When Cr (bcc, Im-3m) is measured, the work function is 4.45 eV.
Q: What does LDA give for the (001) surface of Cr in Pm-3n (10.7 Å film)?
A: The WF is 5.1 eV.

Task: estimate the r2SCAN result for TiRhAu2 in P4/nmm.
Answer: principal component of the electric field gradient at the titanium site 0.74 ×10²¹ V/m², quadrupole asymmetry parameter for titanium 0.00, unsigned quadrupole coupling constant (QCC) of Ti 4.41 MHz, highest nuclear quadrupole resonance frequency of titanium 0.945 MHz and quadrupole asymmetry parameter for rhodium 0.00

Task: estimate the r2SCAN+U with the gap of HSE06, with independent particles result for BaV4O9 in P2/c, #13.
Answer: imaginary part of the film's refractive index at 365 nm 0.27 and film refractive index at 365 nm 2.20

Measurements on Li2Pd3B (P4332) find a Debye temperature of 221 K (cubic P4_332, calorimetric).
Q: What does r2SCAN give for Li2Pd3B in P4332, #212?
A: The sound velocity, longitudinal is 4.79 km s⁻¹, the v_T is 2.08 km s⁻¹ and the Debye temperature θ_D is 293 K.

Task: estimate the r2SCAN + spin-orbit coupling result for Na2TiF6 in P321.
Answer: SOC-induced valence-band spin splitting 13 meV and conduction-band spin splitting Δ_c 0.00 meV

Task: estimate the r2SCAN+rVV10 result for La2Hf2O5Te2 in I4/mmm, #139 (at T = 300 K).
Answer: κ_L ∥ a (within one 100 nm grain) 6.3 W/(m K), intragrain lattice thermal conductivity along b for a grain size of 100 nm 6.3 W/(m K) and c-axis κ_ph within one 100 nm crystallite 1.2 W/(m K)

Task: estimate the r2SCAN+rVV10 result for C7H14NNaO9P2 in P-1, #2.
Answer: elastic constant C24 0.4 GPa, elastic constant C25 0.2 GPa, elastic constant C26 -2.7 GPa, elastic constant C34 3.9 GPa, elastic constant C35 3.8 GPa and elastic constant C36 7.7 GPa

Task: estimate the r2SCAN result for ordered Mg0.5Zn0.5Cu2Ga in P4/mmm, #123.
Answer: imaginary part of the interband dielectric function at 3 eV 16 and imaginary part of the interband dielectric function at 5 eV 5.7

Task: estimate the r2SCAN+rVV10 result for Sr8As5Br in I-4, #82.
Answer: hull distance 0.0 meV per atom, atomisation energy per atom 3.83 eV/atom and mass density 4.55 g/cc

Q: What does r2SCAN give for YbFe2 in P63/mmc, #194?
A: The 5d orbital population per Yb atom (occupied states) is 2.2, the centroid of the occupied Yb 5d PDOS (E_F = 0) is -2.35 eV, the 4f orbital population per Yb atom (occupied states) is 13.6, the centroid of the occupied Yb 4f PDOS (E_F = 0) is -0.46 eV, the 3d orbital population per Fe atom (occupied states) is 6.7 and the centroid of the occupied Fe 3d PDOS (E_F = 0) is -2.56 eV.

Q: What does r2SCAN give for NbFe6Ge6 in P6/mmm, #191?
A: The mean net atomic charge of Nb from Bader analysis is 1.06 e, the mean net atomic charge of Fe from Bader analysis is 0.16 e and the mean net atomic charge of Ge from Bader analysis is -0.34 e.

Experiment gives MgV2O4 (Fd-3m) a volume of 10.66 Å³/atom (diffraction).
Task: estimate the r2SCAN+U result for MgV2O4 in C2/c, #15.
Answer: V/N 11 Å³/atom